Computed values

Formula  Space group  Case  lab value  Functional  Remark  Result
Ni4Sc  C2/m, no. 12  -  -  r2SCAN  -  energy above the hull (EAH) 0.0 meV per atom; E_coh 4.86 eV/atom; D(EF) 0.80 per eV per atom; Sommerfeld constant without mass enhancement 9.40 mJ/(mol K²); density ρ 7.45 g/cm3
C2Nb2TaTi  P3m1, no. 156  -  -  PBEsol+DMFT  -  electronic specific heat coefficient 10.968 mJ/(mol K²)
HfZrTiTe6  P3m1  -  -  PBEsol+DMFT  -  electronic specific heat coefficient 7.632 mJ/(mol K²)
Cu12GeZn3  P4/mmm, no. 123  -  -  r2SCAN  -  energy above the hull (EAH) 8 meV per atom; E_coh 3.49 eV/atom; D(EF) 0.26 per eV per atom; Sommerfeld constant without mass enhancement 9.9 mJ/(mol K²); density ρ 8.91 g/cm3
Fe4Rh5In  P4/mmm  -  -  r2SCAN  -  energy above the hull (EAH) 3 meV per atom; E_coh 5.11 eV/atom; D(EF) 0.53 per eV per atom; Sommerfeld constant without mass enhancement 12.6 mJ/(mol K²); density ρ 10.07 g/cm3
beta-trisilicon tetranitride (Si3N4)  -  -  Si3N4 (phase not stated): standard entropy = 64.2 J/(mol K) (298.15 K)  r2SCAN, harmonic  -  r2SCAN ratio of the top to the bottom of the first phonon gap (1 if gapless) 1.16; r2SCAN ZPE 116.2 meV per atom; lattice vibrational entropy (r2SCAN, T = 298 K) 60.2 J/(mol K)
Bi2SnTe4  R-3m, no. 166  -  -  r2SCAN+rVV10  -  entropy of lattice vibrations at 50 K 76.3 J/(mol K); entropy of lattice vibrations at 100 K 170.8 J/(mol K); entropy of lattice vibrations at 200 K 284.2 J/(mol K); entropy of lattice vibrations at 298 K 352.1 J/(mol K); entropy of lattice vibrations at 600 K 473.2 J/(mol K); entropy of lattice vibrations at 1000 K 562.1 J/(mol K)
AgRuSc2  P4/mmm, no. 123  -  -  r2SCAN  -  energy above the hull (EAH) 0.0 meV per atom; E_coh 4.83 eV/atom; D(EF) 0.49 per eV per atom; Sommerfeld constant without mass enhancement 4.64 mJ/(mol K²); density ρ 6.83 g/cm3
PtPd  P-6m2  -  -  PBEsol+DMFT  -  electronic specific heat coefficient 9.290 mJ/(mol K²)
BiLaO2Sc  Cmcm, no. 63  -  -  r2SCAN  -  energy above the hull (EAH) 103 meV per atom; E_coh 6.00 eV/atom; D(EF) 0.13 per eV per atom; Sommerfeld constant without mass enhancement 1.60 mJ/(mol K²); density ρ 6.85 g/cm3; formation energy per atom including spin-orbit coupling -2.826 eV/atom
amorphous Zr50Ti30La20 oxide  -  -  -  r2SCAN+rVV10  a learned potential made the glass  lattice vibrational entropy at 300 K 2.36 k_B per atom; vibrational zero-point energy 67.2 meV per atom
Y2CuAg  Fm-3m  -  -  r2SCAN  -  energy above the hull (EAH) 29 meV per atom; E_coh 4.00 eV/atom; D(EF) 0.56 per eV per atom; Sommerfeld constant without mass enhancement 5.28 mJ/(mol K²); density ρ 6.48 g/cm3
Cu2Ti  P6/mmm, no. 191  -  -  PBEsol+DMFT  -  electronic specific heat coefficient 5.406 mJ/(mol K²)
MnNbSe4Ti  P1, no. 1  -  -  r2SCAN  -  energy above the hull (EAH) 53 meV per atom; E_coh 4.59 eV/atom; D(EF) 0.13 per eV per atom; Sommerfeld constant without mass enhancement 2.24 mJ/(mol K²); density ρ 5.89 g/cm3
lead monoselenide (PbSe)  P6_3/mmc, no. 194  -  PbSe (Fm-3m): linear thermal expansion coefficient = 19.4 10⁻⁶/K (298 K), linear thermal expansion coefficient = 19.4 10⁻⁶/K (295 K), Grüneisen parameter = 2 (powder, 298 K, thermodynamic), standard entropy = 102.5 J/(mol K) (298.15 K, evaluated compilation); PbSe (NaCl type, Fm-3m): heat capacity = 50.3 J/(mol K) (300 K)  PBEsol  -  directionally averaged linear coefficient of thermal expansion (CTE) at 300 K 18.63 ppm/°C; in-plane (⊥ c) coefficient of linear thermal expansion at 300 K 19.34 ppm/°C; linear thermal expansivity along c at 300 K 17.21 ppm/°C; Grüneisen coefficient at a temperature of 300 K 2.013; Cp (300 K) 50.86 J/(mol K); S(298.15 K) 103.80 J/(mol K)
1T-niobium(IV) sulfide (NbS2)  -  -  NbS2 (phase not stated): Sommerfeld coefficient = 10.71 mJ/(mol K²)  PBEsol+DMFT  -  electronic specific heat coefficient 5.187 mJ/(mol K²)
Ga5As3Te3  Pmm2  -  -  a learned potential, harmonic, at constant volume, without any electrons' part, on a structure that the potential relaxed and DFT didn't  -  MLIP harmonic CV(298 K) 258 J/(mol K)
amorphous Si72Y28 oxynitride with 48% N  -  -  -  r2SCAN+rVV10  a learned potential made the glass  lattice vibrational entropy at 300 K 1.71 k_B per atom; vibrational zero-point energy 96.1 meV per atom
Mg3NiSb  Pbam, no. 55  -  -  PET-OMat, harmonic, at constant volume, on a structure that the potential relaxed and DFT didn't  -  MLIP harmonic CV(298 K) 117.5 J/(mol K)
amorphous Al46K25Si16Sr13 oxide  -  -  -  r2SCAN+rVV10  a learned potential made the glass  lattice vibrational entropy at 300 K 2.31 k_B per atom; vibrational zero-point energy 79.6 meV per atom
Pd2Sn  P6_3/mmc, no. 194  -  Pd2Sn (paolovite, Pnma): density = 11.08 g/cm³ (calculated from cell, X-ray)  r2SCAN  -  energy above the hull (EAH) 29 meV per atom; E_coh 4.32 eV/atom; D(EF) 0.42 per eV per atom; Sommerfeld constant without mass enhancement 2.97 mJ/(mol K²); density ρ 10.94 g/cm3; formation energy per atom including spin-orbit coupling -0.492 eV/atom
AuPdSn2Sr  I-4m2, no. 119  -  -  r2SCAN  -  energy above the hull (EAH) 62 meV per atom; E_coh 3.80 eV/atom; D(EF) 0.44 per eV per atom; Sommerfeld constant without mass enhancement 5.20 mJ/(mol K²); density ρ 8.47 g/cm3; formation energy per atom including spin-orbit coupling -0.630 eV/atom
Ca2Cu2HfS5  C2/m, no. 12  -  -  r2SCAN  -  entropy of lattice vibrations at 50 K 35 J/(mol K); entropy of lattice vibrations at 100 K 107 J/(mol K); entropy of lattice vibrations at 200 K 232 J/(mol K); entropy of lattice vibrations at 298 K 320 J/(mol K); entropy of lattice vibrations at 600 K 487 J/(mol K); entropy of lattice vibrations at 1000 K 613 J/(mol K)
BaNi3Ag2  P6/mmm  -  -  PBEsol+DMFT  -  electronic specific heat coefficient 27.276 mJ/(mol K²)
(100)-oriented BaCaCuO3 surface  C2/m, no. 12  t_film = 12.4 Å  -  PBEsol+DMFT  -  electronic specific heat coefficient 2.862 mJ/(mol K²)
GaMo2Ti  Ama2, no. 40  -  -  r2SCAN  -  energy above the hull (EAH) 48 meV per atom; E_coh 4.96 eV/atom; D(EF) 0.97 per eV per atom; Sommerfeld constant without mass enhancement 9.16 mJ/(mol K²); density ρ 8.42 g/cm3
CCr2N  Pmm2, no. 25  -  -  r2SCAN  -  energy above the hull (EAH) 170 meV per atom; E_coh 5.11 eV/atom; D(EF) 0.44 per eV per atom; Sommerfeld constant without mass enhancement 4.12 mJ/(mol K²); density ρ 6.69 g/cm3
Co4NbSc  F-43m, no. 216  biaxially strained by +1% in the (110) plane  -  PBEsol+DMFT  -  electronic specific heat coefficient 25.266 mJ/(mol K²)
NTi4Zr  C2/c, no. 15  -  -  r2SCAN  -  energy above the hull (EAH) 54 meV per atom; E_coh 5.55 eV/atom; D(EF) 0.60 per eV per atom; Sommerfeld constant without mass enhancement 8.46 mJ/(mol K²); density ρ 5.14 g/cm3
dipotassium tetrachloroplatinate (K2PtCl4)  P4/mmm, no. 123  -  -  PBEsol  -  S(298.15 K) 277.06 J/(mol K)
Cu4In2ScTi  P4/mmm, no. 123  -  -  PBEsol+DMFT  -  electronic specific heat coefficient 19.944 mJ/(mol K²)
Mg2N8P3V  R3, no. 146  -  -  r2SCAN, quasi-harmonic to first order, at constant pressure, with the electrons' part, if any  -  CP (r²SCAN, T = 300 K) 210 J/(mol K)